Simulation summary

formula & symmetry & case & experiment & theory & remark & result \\
\hline
LuCuO3 & P63cm & - & - & r2SCAN+U & - & ΔE_f -2.25 eV per atom \\
EuCuSn2 & Cmcm, orthorhombic & - & - & r²SCAN & - & bulk modulus 60 GPa \\
SnZn5S3TeSe2 & Cm, monoclinic & - & - & r²SCAN & - & calculated density 4.822 g/cm^3; average nearest-neighbor distance ⟨d_NN⟩ 2.387 angstrom; unit-cell parameter a 20.95 angstrom; b lattice parameter 3.951 angstrom; unit-cell edge length c 6.895 angstrom; angle β between the conventional lattice vectors a and c 93.39 degrees \\
Hf2Ge & I4/mcm, tetragonal & K(Hf) center, substitution level 1/16 & - & OFR2 & doubtful: it includes the strain energy of another functional's geometry & substitution energy E_sub 5.13 eV \\
CaPt3Al6 & P21/m, monoclinic & - & - & r²SCAN & - & density of states at the Fermi level with spin-orbit coupling 0.28 per eV per atom; cohesion energy calculated with SO coupling 4.81 eV per atom \\
CmFeAsO & P4/nmm, tetragonal & - & - & r²SCAN & - & magnitude of the Cm spin magnetic moment with spin-orbit coupling 6.14 μB; abs(m_spin) on Fe (SOC) 2.86 μB \\
Pu2O(PO4)2 & Cmce, orthorhombic & - & - & r²SCAN & - & effective valence band density of states (300 K) 5.4e+20 cm⁻³; energy separation to the next valence band of the same spin 0.00 eV; energy separation between the spin-up and spin-down valence-band maxima 1.30 eV \\
HgCd3Te4 & I-42m, tetragonal & - & - & HSE06+SOC & - & intrinsic carrier density at 600 K 1.9e+15 cm⁻³; intrinsic carrier density at 900 K 6.4e+16 cm⁻³ \\
Li6Ho(BO3)3 & P21/c, monoclinic & V(O) center, on the 4e position, fractional coordinates 0.41, 0.55, 0.32 & - & HSE06 & 4f levels left out & double acceptor level (1−/2−) above E_v 6.52 eV; double acceptor level (1−/2−) below E_c 0.07 eV \\
Cd2Hg3S3Se2 & Imm2, orthorhombic & +2.4% (001) biaxial strain & - & PET-OMat-S (machine-learned potential) & - & energy difference ΔE with respect to the unstrained lattice 3.956 meV per atom; mean in-plane stress σ_∥ (positive = tensile) 0.926 GPa \\
CaFe2O4-type SrY2O4 & - & Cl(O) center, Wyckoff 4c, x = 0.07, y = 0.25, z = 0.58, in the chemical potential limit that most favors the defect & - & r2SCAN with HSE06 band edges & further charges may be stable & formation energy with the Fermi level at midgap 0.63 eV \\
Cu3MoTe4 & P-43m & - & - & HSE06 & - & computed band gap in one spin channel 1.55 eV \\
YOsH5 & Cmcm, orthorhombic & - & - & r²SCAN & - & electron effective mass 0.71 m_0 \\
2H-MoS2 & P63/mmc & Li substituting for Mo, 1 in 8 & - & MS-B86bl & doubtful: the moment doesn't fit the electron count, so bands are partly filled on this k-mesh & total magnetic moment per cell 2.192 μB; largest on-site spin moment 0.321 μB \\
ScWN3 & R3c, rhombohedral & V(W) center & - & HSE06 & further charges may be stable & transition level (2+/6−) above E_v 1.93 eV; transition level (2+/6−) below E_c 0.51 eV \\
CaO2 & Immm, orthorhombic & - & - & optB88-vdW & - & lowest zone-center optical phonon frequency (negative if imaginary) 221.5 cm⁻¹ \\
KPuTe4 & P4/nbm, tetragonal & - & - & r2SCAN+rVV10 & - & volume 34.3 Å³/atom \\
SiH4Se & Amm2, orthorhombic & - & - & r2SCAN+rVV10 shifted to the HSE06 gap & - & photon energy hν at the 1 per micron onset of direct absorption 4.93 eV; computed onset energy in excess of the band gap E_g 0.83 eV; photon energy hν at the 10 per micron onset of direct absorption 5.72 eV; direct absorption coefficient at 589 nm 0.00 per μm; ideal solar cell efficiency for a 0.5 μm thick absorber with direct absorption only 0.0 % \\
CuIn4Sb4S & R3m, rhombohedral & - & - & PET-OMat-S (machine-learned potential) & - & lowest zone-center optical phonon frequency (negative if imaginary) -101.0 cm⁻¹ \\
BaCaCu10 & Pmmm & - & - & r²SCAN & - & V_zz(Ba) 12.5 ×10²¹ V/m²; Ba-site field-gradient asymmetry parameter 0.04; unsigned quadrupole coupling constant (QCC) of Ba 71.1 MHz; highest Ba NQR frequency 35.6 MHz; V_zz(Ca) 2.80 ×10²¹ V/m²; Ca-site field-gradient asymmetry parameter 0.12 \\
SnSiO4 & Cmmm & - & - & PBE0-1/3 & - & computed E_g 5.75 eV \\
Cd3Zn3S2Te4 & Cm, monoclinic & +0.5% (001) biaxial strain & - & HSE06 & - & lowest zone-center optical phonon frequency (negative if imaginary) 27.42 cm⁻¹ \\
BaGe4O9 & P321, trigonal & V(Ge) center, 6g (0.15, 0.66, 0.59) & - & r2SCAN with HSE06 band edges & - & donor level (1+/0) above E_v 2.24 eV; donor level (1+/0) below E_c 2.96 eV; transition level (0/2−) above E_v 2.96 eV; transition level (0/2−) below E_c 2.24 eV \\
RbTl5Cl6 & C2/m, monoclinic & - & - & r2SCAN+rVV10 & - & modulus of elasticity in shear 7.0 GPa; Young's modulus 19.2 GPa; Poisson ratio 0.37; calculated density 5.60 g/cm^3; modulus of hydrostatic compression 23.7 GPa; Ranganathan–Ostoja-Starzewski anisotropy index 10 \\
Bi3InS6 & Cmc21, orthorhombic & p-type carriers & - & r2SCAN+SOC & The undoped crystal's own electrons and holes change the coefficient by 10 μV/K or more up to 10¹⁸ per cm³ at 900 K, and the second set's often at heavier doping and lower temperature too. Those values hang on the gap, and on giving electrons and holes the same relaxation time. r2SCAN usually makes a gap too narrow. HSE06 gives these bands a gap of 1.46 eV & (PF/τ)_max (300 K) 25 ×10¹⁰ W/(m K² s); (PF/τ)_max (600 K) 33 ×10¹⁰ W/(m K² s); (PF/τ)_max (900 K) 38 ×10¹⁰ W/(m K² s) \\
GdMo16O44 & P1, triclinic & - & - & r2SCAN+U & - & C11 71.4 GPa; C12 0.2 GPa; C13 23.0 GPa; C22 67.5 GPa; C23 24.2 GPa; C33 114 GPa \\
ordoñezite (ZnSb2O6) & - & F(O) center, crystallographic position 8j, x/a = 0.3, y/b = 0.3, z/c = 0.33 & - & HSE06 & - & donor level (1+/0) above E_v 2.74 eV; donor level (1+/0) below E_c 0.03 eV \\
VNi9Ga2 & P4/mmm & - & - & r²SCAN & - & energy width ΔE of the hyperbolic window 0.00 eV; average imaginary part of the interband relative permittivity (800–2500 nm) 67 \\
tetragonal Ti5Te4(100)/ferroelectric orthorhombic HfO2(110) & - & - & - & r2SCAN+rVV10 & - & shortest nearest-neighbor distance across the interface 1.97 angstrom; interfacial dipole energy 1.42 eV \\
MnAl2Si & P63/mmc & - & - & r²SCAN & - & average Bader charge of Mn -1.75 e; average Bader charge of Al 1.40 e; average Bader charge of Si -1.04 e \\
Np & P4/nmm & - & Np (Pnma): volume 19.22 Å³/atom (diffraction) & r²SCAN & - & volume 18.1 Å³/atom \\
RbAmO2 & P63/mmc, hexagonal & - & - & HSE06 & - & computed E_g 2.12 eV \\